According to an estimate of Ce³⁺'s light (r²SCAN+U ΔSCF and a learned potential's force constants, scaled to measurement), Ba₂GaHP₄O₁₄ [P1̄] has an est. Ce(III) 5d-to-4f transition energy in emission of 4.13 eV.

At the an estimate of Ce³⁺'s light (r²SCAN+U ΔSCF and a learned potential's force constants, scaled to measurement) level, K3GdBr6 [P21/c] shows an est. Ce(III) 5d-to-4f transition energy in emission of 3.42 eV.

According to an estimate of Ce³⁺'s light (PBEsol ΔSCF and a learned potential's force constants, scaled to measurement), CaY(BO₃)(CO₃) [P2/c] has an est. Ce(III) 5d-to-4f transition energy in emission of 3.40 eV.

At the an estimate of Ce³⁺'s light (PBEsol ΔSCF and a learned potential's force constants, scaled to measurement) level, Gd2SCl4 [C2/c] shows an est. Ce(III) 5d-to-4f transition energy in emission of 3.36 eV.